## TiC (Fm-3m, Z = 4)
Measured results
conventional cell volume: 81.01 Å³, or 10.13 Å³ per atom

## C5H8O3NCl (P212121, Z = 4, 293 K, diffraction)
Measured results
conventional cell volume: 767.1 Å³, or 10.65 Å³ per atom

## SrZn2Si2 (I4/mmm, 10 atoms per cell, powder X-ray diffraction)
Measured results
conventional cell volume: 193.7 Å³, or 19.37 Å³ per atom

## NpS (Fm-3m, 8 atoms per cell)
Measured results
conventional cell volume: 168.8 Å³, or 21.10 Å³ per atom

## AlSb (F-43m, 8 atoms per cell)
Measured results
conventional cell volume: 230.7 Å³, or 28.84 Å³ per atom

## NaRhO2 (R-3m, hexagonal axes, 12 atoms per cell, diffraction)
Measured results
conventional cell volume: 129 Å³, or 10.75 Å³ per atom

## LiCoO2 (layered rhombohedral, R-3m, hexagonal axes, 12 atoms per cell)
Measured results
conventional cell volume: 96.49 Å³, or 8.04 Å³ per atom

## Sr2RuO4 (K2NiF4 type, I4/mmm, Z = 2)
Measured results
conventional cell volume: 191.2 Å³, or 13.66 Å³ per atom

## NdInAu (Fe2P type, P-62m, Z = 3, sample contained a second phase, X-ray powder diffraction)
Measured results
conventional cell volume: 212.8 Å³, or 23.64 Å³ per atom

## CrCl2 (Pnnm, 6 atoms per cell, diffraction)
Measured results
conventional cell volume: 137.3 Å³, or 22.88 Å³ per atom

## C12H10ClO (P-1, 48 atoms per cell, 293 K, diffraction)
Measured results
conventional cell volume: 505.3 Å³, or 10.53 Å³ per atom

## CdO (Fm-3m, 8 atoms per cell)
Measured results
conventional cell volume: 103.2 Å³, or 12.90 Å³ per atom

## CaPH4O5F (P-1, Z = 2, diffraction)
Measured results
conventional cell volume: 249.9 Å³, or 10.41 Å³ per atom

## PuFe2 (C15 Laves (MgCu2 type), Fd-3m, Z = 8)
Measured results
conventional cell volume: 371.7 Å³, or 15.49 Å³ per atom

## Eu2CN2Cl2 (C2/m, 14 atoms per cell, diffraction)
Measured results
conventional cell volume: 291 Å³, or 20.79 Å³ per atom

## MnCO3 (calcite structure, R-3c, hexagonal axes, 30 atoms per cell, powder, 300 K, energy-dispersive XRD)
Measured results
conventional cell volume: 309.9 Å³, or 10.33 Å³ per atom

## Fe2VO4 (spinel, Fd-3m, 56 atoms per cell)
Measured results
conventional cell volume: 596.3 Å³, or 10.65 Å³ per atom

## SbF4 (P21/c, 80 atoms per cell, diffraction)
Measured results
conventional cell volume: 1247 Å³, or 15.59 Å³ per atom

## C15H22O3 (P1, Z = 1, 123 K, diffraction)
Measured results
conventional cell volume: 346 Å³, or 8.65 Å³ per atom

## LaIr5 (P6/mmm, 6 atoms per cell, diffraction)
Measured results
conventional cell volume: 105.8 Å³, or 17.63 Å³ per atom

## ScCuO2 (P63/mmc, Z = 2, 100 K, diffraction)
Measured results
conventional cell volume: 102.2 Å³, or 12.77 Å³ per atom

## Cs2NbCl6 (K2PtCl6 type, Fm-3m, Z = 4)
Measured results
conventional cell volume: 1096 Å³, or 30.44 Å³ per atom

## Zr2VAl3 (alloy, P63/mmc, Z = 2, 295 K, powder XRD)
Measured results
conventional cell volume: 212.3 Å³, or 17.69 Å³ per atom

## CuV2S4 (spinel, Fd-3m, 56 atoms per cell)
Measured results
conventional cell volume: 943.5 Å³, or 16.85 Å³ per atom

## Pb2Cl2(CO3) (phosgenite, P4/mbm, Z = 4)
Measured results
conventional cell volume: 586.7 Å³, or 18.33 Å³ per atom

## Be2B (cubic, Fm-3m, Z = 4)
Measured results
conventional cell volume: 101.8 Å³, or 8.49 Å³ per atom

## NaHfCuSe3 (Pnma, 24 atoms per cell, diffraction)
Measured results
conventional cell volume: 528 Å³, or 22.00 Å³ per atom

## Cu2O (cubic, Pn-3m, 6 atoms per cell)
Measured results
conventional cell volume: 77.8 Å³, or 12.97 Å³ per atom

## Cr3Rh (A15, Pm-3n, Z = 2)
Measured results
conventional cell volume: 100.9 Å³, or 12.62 Å³ per atom